Pd6TlY in Fm-3m / r²SCAN / volume: 16.8 Å³/atom
AgRhRuTi in F-43m / MACE-MPA-0 (machine-learned potential) / shear modulus (Hill average): 30.44 GPa / Young's modulus (Hill average): 85.98 GPa / elastic constant C11: 195.0 GPa / elastic constant C12: 147.6 GPa / elastic constant C44: 36.02 GPa / Poisson's ratio (Hill average): 0.412
BaCeCl3F3 in P-6 / DD-r2SCANH with spin-orbit coupling / calculated band gap: 2.79 eV
rhombohedral KNbO3 in R3m / GGA-PBEsol / volume: 12.8 Å³/atom; vs experimental value: KNbO3 (P4mm): volume 12.98 Å³/atom (diffraction)
Li2MoO4 in P21/c / GGA-PBEsol / net moment: 0.00 μB/atom
SnCuO2 in P4mm, sheet, 3 layers / LDA (remark: doubtful) / cleavage energy: 0.46 J/m2
Br6Cs2PbSn in P4/mmm / GGA-PBE / lattice constant a: 5.962 Å / lattice constant c: 11.92 Å / density: 4.200 g/cm³ / mean distance to the nearest neighbour: 3.209 Å / shortest distance from Cs to its first shell of neighbours: 4.183 Å / longest distance from Cs to its first shell of neighbours: 4.245 Å
CsHfO3Tl in P21/m / HSE06 / volume: 24.0 Å³/atom
RbYMg2Se4 in R-3m / GW (G0W0 from r2SCAN) / calculated band gap: 3.89 eV
K2La2O10Si3 in I4/mmm / GGA-PBEsol / energy of formation: -2.80 eV/atom
BaMg2Sb2 in P-3m1, on the lattice of BaMg2Bi2 / GLLB-SC / mean electron mass: 0.35 m_e
Cl6HfPb in P-31c / r2SCAN+rVV10 / static permittivity: 18.5
Ga2LaRu2 in P4/mmm / r²SCAN / net moment: 0.21 μB/atom
anatase-type O2Sn, (110) surface plane, 4.3 Å film / GGA-PBEsol / surface energy: 1.53 J/m2
Fe4AlSi3 in R3 / GGA-PBEsol (remark: the magnetic order is undecided) / largest atomic moment: 0.20 μB / magnetisation: 0.09 T / size of the spin polarisation at Fermi level: 24 % / lead of parallel spins over the best other order: 1 meV per magnetic atom
MgTe4Zn3 in P-43m / GGA-PBE / volume: 30.7 Å³/atom